Computed values

Q: What does LAK give for RbAuI$_{3}$ in C2/m?
A: The a-axis lattice constant is 13.156 Å, the lattice constant b is 7.985 Å, the unit cell dimension c is 9.337 Å and the ∠(a, c) is 116.22 degrees.
In the lab, RbAuI3 (C2/m) shows a = 13.447, b = 7.873, c = 8.767 Å (single crystal, 200 K, single-crystal X-ray diffraction, on the paper's own axes).

Task: estimate the LDA result for chromium monoarsenide in Pnma.
Answer: a-axis lattice constant 5.562 Å, lattice constant b 3.174 Å and unit cell dimension c 6.009 Å
When CrAs (Pnma) is measured, a = 5.741, b = 3.486, c = 6.222 Å (diffraction, on the paper's own axes).

Q: What does vdW-DF3-opt2 give for zero-dimensional perovskite Cs4PbBr6 in R-3c?
A: The a-axis lattice constant is 13.556 Å and the unit cell dimension c is 17.182 Å.
Measurements on it find a = 13.722, c = 17.299 Å (293 K, diffraction).

Q: What does r2SCAN+rVV10 give for lead(II) carbonate in Pmmn (pressure: 8 GPa)?
A: The a-axis lattice constant is 4.810 Å, the lattice constant b is 5.158 Å, the unit cell dimension c is 4.436 Å, the crystal density is 8.064 g/cm³, the average nearest-neighbor distance ⟨d$_{NN}$⟩ is 1.550 Å and the smallest first-neighbour distance of carbon is 1.283 Å.
As measured, PbCO3 (cerussite, Pnma) at ambient pressure has a density of 6.6 g/cm³ (specific gravity).

Task: estimate the GGA-PBEsol result for a (100) film of KAgF5 (about 13 Å thick (on the ordered crystal's own axes)).
Answer: a-axis lattice constant 4.167 Å, lattice constant b 6.136 Å, average nearest-neighbor distance ⟨d$_{NN}$⟩ 2.054 Å and separation of the outermost nuclei along the surface normal 11.27 Å

Q: What does GGA-PBE give for CsTmZnTe$_{3}$ in Cmcm?
A: The a-axis lattice constant is 4.403 Å, the lattice constant b is 17.338 Å and the unit cell dimension c is 11.635 Å.
As measured, it has a = 4.347, b = 16.712, c = 11.516 Å (153 K, diffraction, on the paper's own axes).

Task: estimate the vdW-DF3-opt2 result for samarium monoaluminate in Pnma.
Answer: a-axis lattice constant 5.303 Å, lattice constant b 7.484 Å and unit cell dimension c 5.292 Å
Measurements on SmAlO3 (Pnma) find a = 5.29, b = 7.474, c = 5.291 Å (diffraction, on the paper's own axes).

Task: estimate the r²SCAN result for InGa3Sb2As2 in P3m1 (+1.2% uniaxial strain along [1-100]).
Answer: a-axis lattice constant 4.270 Å, unit cell dimension c 14.03 Å, crystal density 5.420 g/cm³, average nearest-neighbor distance ⟨d$_{NN}$⟩ 2.574 Å, smallest first-neighbour distance of antimony 2.620 Å and maximum first-shell bond length around antimony 2.738 Å

Task: estimate the r²SCAN result for Sn on the In site (Sn$_{\mathrm{In}}$) (next to 3 P and 1 Sb) in In$_{2}$GaP$_{2}$Sb in Cm (on 1 of 12 sublattice sites).
Answer: a-axis lattice constant 13.94 Å, lattice constant b 4.254 Å, unit cell dimension c 5.940 Å, avg. dopant–NN distance (4 neighbors) 2.641 Å and relative variation of the volume per atom 0.581 %

Task: estimate the HSE result for wurtzite-stannite Cu$_{2}$HgGeS$_{4}$ in Pmn2$_{1}$ (+2.25% (010) biaxial strain).
Answer: a-axis lattice constant 7.906 Å, lattice constant b 6.466 Å, unit cell dimension c 6.480 Å, crystal density 5.299 g/cm³, average nearest-neighbor distance ⟨d$_{NN}$⟩ 2.311 Å and smallest first-neighbour distance of germanium 2.240 Å
Measurements on Cu2HgGeS4 (Pmn21) find a = 7.688, b = 6.556, c = 6.314 Å (X-ray powder diffraction, on the paper's own axes). Measurements on unstrained Cu2HgGeS4 (wurtz-stannite, Pmn21) find a density of 5.526 g/cm³ (300 K, X-ray).

Q: What does r²SCAN give for HfRh$_{6}$Ge$_{3}$P in P$\bar{6}$m2?
A: The a-axis lattice constant is 7.038 Å and the unit cell dimension c is 3.758 Å.

Q: What does GGA-PBEsol give for SnGe$_{4}$Te$_{5}$ in Cm?
A: The a-axis lattice constant is 7.440 Å, the lattice constant b is 4.213 Å, the unit cell dimension c is 17.45 Å, the crystal density is 6.410 g/cm³, the average nearest-neighbor distance ⟨d$_{NN}$⟩ is 2.860 Å and the β angle of the conventional unit cell is 97.40 degrees.

Q: What does HSE give for H substituting for O (site 1 of 5) in NaBaScSi2O7 in P21/m (1 in 14)?
A: The a-axis lattice constant is 6.964 Å, the lattice constant b is 5.635 Å, the unit cell dimension c is 8.992 Å, the avg. dopant–NN distance (2 neighbors) is 1.875 Å and the relative variation of the volume per atom is 1.669 %.

Q: What does r²SCAN give for SrO$_{3}$ in Aea2 (pressure: 10 GPa)?
A: The a-axis lattice constant is 5.408 Å, the lattice constant b is 6.574 Å, the unit cell dimension c is 5.673 Å, the crystal density is 4.466 g/cm³, the average nearest-neighbor distance ⟨d$_{NN}$⟩ is 1.688 Å and the smallest first-neighbour distance of strontium is 2.434 Å.

Q: What does GGA-PBEsol give for zinc-blende cuprous iodide (pressure: 1 GPa)?
A: The a-axis lattice constant is 5.900 Å, the crystal density is 6.160 g/cm³, the average nearest-neighbor distance ⟨d$_{NN}$⟩ is 2.555 Å, the smallest first-neighbour distance of iodine is 2.555 Å, the maximum first-shell bond length around iodine is 2.555 Å and the relative volume variation is -1.843 %.
In the lab, CuI (sphalerite, F-43m) at ambient pressure shows a = 6.043 Å (298 K). In the lab, CuI (zincblende, F-43m) at ambient pressure shows a density of 5.65 g/cm³.

Q: What does rev-vdW-DF2 give for iron dibromide in P$\bar{3}$m1?
A: The a-axis lattice constant is 3.677 Å and the unit cell dimension c is 6.186 Å.
In experiments on it, a = 3.776 Å (CdI2-type).